Formula & Symmetry & System & Method & Result & measured \\
\hline
lithium titanium silicate & P-1, triclinic & - & r2SCAN meta-GGA & calculated lowest direct bandgap 3.80 eV & - \\
L12 LaPd$_{3}$ & - & - & rev-vdW-DF2 & lowest zone-center optical phonon frequency (negative if imaginary) 96.50 1/cm & - \\
aluminium oxyiodide & Pca2$_{1}$, orthorhombic & gap: G0W0, wavelength: 230, thickness: 500 & r2SCAN+rVV10 with independent particles and G0W0's gap, at long wavelengths & long-wavelength refractive index (IPA) 1.83; Δn(ω→0) in the IPA 0.145 & - \\
O3-NaRhO$_{2}$ & - & - & HSE06@PBE & calculated direct band gap 3.215 eV & band gap 1.8 eV (298 K, UV-vis diffuse reflectance) \\